Calculated properties

Task: estimate the DFT-LDA result for WMoIrAg (Pmm2, orthorhombic).
Answer: computed band gap 0.00 eV

Q: What does DFT-LDA give for Nb3ZrN4 (P-6m2, hexagonal) (in the Hf3ZrN4 lattice)?
A: The computed band gap is 0.00 eV.

Task: estimate the an optimally tuned hybrid result for LiBeBO3 (Cc, monoclinic).
Answer: computed band gap 10.51 eV

When SbAs (R3m) is measured, the band gap is 0 eV (metallic, no gap).
Task: estimate the HSE06 hybrid DFT result for SbAs (antimony arsenide) (R3m, rhombohedral).
Answer: computed band gap 0.00 eV

Q: What does HSE06 hybrid DFT give for Na2HgSnTe4 (I-42m, tetragonal)?
A: The computed band gap is 0.70 eV.

Q: What does HSE06 hybrid DFT give for LuCuS2 (Pnma, orthorhombic)?
A: The computed band gap is 2.79 eV.

Task: estimate the HSE06 hybrid DFT result for Ba2H3Cl (P-3m1, trigonal).
Answer: computed band gap 3.01 eV

When Bi2MgO6 (P42/mnm) is measured, the band gap is 1.66 eV (trirutile, powder, UV-Vis diffuse reflectance).
Q: What does HSE06 hybrid DFT give for trirutile magnesium bismuthate?
A: The computed band gap is 1.04 eV.

Task: estimate the PBE0@PBE result for RbAgO (I4/mmm) (-1.5% biaxial strain in the (100) plane, other dimensions held).
Answer: computed band gap 3.72 eV

Q: What does rev-vdW-DF2 give for Nb2ZrC3 (P-3m1, trigonal)?
A: The computed band gap is 0.00 eV.

Task: estimate the r2SCAN+D4 result for HI3O8 (P2_1/c, monoclinic).
Answer: computed band gap 2.93 eV

Task: estimate the HSE06 hybrid DFT result for K2TeI2Cl4 (I4/m, tetragonal).
Answer: computed band gap 2.59 eV

In the lab, InN (P63mc) at ambient pressure shows a band gap of 0.69 eV.
Task: estimate the HSEsol result for wurtzite InN (P63mc) (at 1.5 GPa).
Answer: computed band gap 0.72 eV

In the lab, Zn2Mo3O8 (polar hexagonal A2Mo3O8 (kamiokite type), P63mc) shows a band gap of 1.75 eV (single crystal, optical transmittance).
Task: estimate the HSE06 hybrid DFT result for Zn2Mo3O8 (P3m1).
Answer: computed band gap 2.94 eV

Measurements on CuGaSeS (I-42d) find a band gap of 2.08 eV (experimental value quoted from Samanta).
Task: estimate the HSE06 hybrid DFT result for CuGaSeS (I2_12_12_1, orthorhombic).
Answer: computed band gap 1.74 eV

In the lab, KYS2 (R-3m) shows a band gap of 4.01 eV (doped, band edge in photoluminescence excitation).
Task: estimate the HSE06@PBE result for KYS2 (R-3m, rhombohedral) (+0.75% (0001) biaxial strain).
Answer: computed band gap 3.41 eV

Task: estimate the r2SCAN meta-GGA result for Lu2ScNiC4 (Immm, orthorhombic).
Answer: computed band gap 0.00 eV

Task: estimate the HSE06 hybrid DFT result for KNaMo6Se6 (P-6, hexagonal).
Answer: computed band gap 0.00 eV

In the lab, MgZn2O3 (alloy, P63mc) shows a band gap of 3.99 eV (film, optical transmission).
Q: What does DFT (PBE) give for MgZn2O3 (P3m1, trigonal) (+0.5% axial strain in the [0001] direction)?
A: The computed band gap is 1.31 eV.

Task: estimate the HSE06@PBE result for KSbO3 (potassium metaantimonate) (Pnma, orthorhombic) (-2.4% (100) biaxial strain) (remark: doubtful: a single step from semilocal orbitals may not be sound here).
Answer: computed band gap 0.72 eV

Q: What does HSE06 hybrid DFT give for GaBrCl (C2/m, monoclinic)?
A: The computed band gap is 3.80 eV.

Task: estimate the HSE06 hybrid DFT result for CaCdSn2O6 (Imm2, orthorhombic).
Answer: computed band gap 3.20 eV

Task: estimate the WC result for Li4Ti2SiGeO10 (P-4m2, tetragonal).
Answer: computed band gap 3.47 eV

Q: What does optB86b-vdW give for Ca3Cu2S2F4 (R-3m, rhombohedral)?
A: The computed band gap is 1.78 eV.

Task: estimate the r2SCAN+rVV10 result for RbNaTiTe3 (Cmcm).
Answer: computed band gap 0.74 eV

Task: estimate the GLLB-SC result for Y3Al2BN6 (P3m1, trigonal).
Answer: computed band gap 3.23 eV

Q: What does DD-r2SCANH with spin-orbit coupling give for RbBiSe2 (R-3m, rhombohedral)?
A: The computed band gap is 1.39 eV.

Q: What does HSE06@PBE give for CaSiO3 (monocalcium silicate) (R-3c, rhombohedral)?
A: The computed band gap is 5.46 eV.

Task: estimate the r2SCAN+rVV10 result for Sr2Y4As3 (P-3m1, trigonal).
Answer: computed band gap 0.00 eV

Task: estimate the HSE06@PBE result for CuAu-ordered GaAlAs2 (P-4m2, tetragonal) (+1.6% axial strain in the [001] direction).
Answer: computed band gap 1.72 eV

Q: What does DFT (PBE) give for sanmartinite (zinc tungsten oxide) ([100]–[010] shear strain: +1.5%)?
A: The computed band gap is 2.85 eV.

Q: What does DFT (PBEsol) give for LiCdInS2 (R3m, rhombohedral)?
A: The computed band gap is 1.30 eV.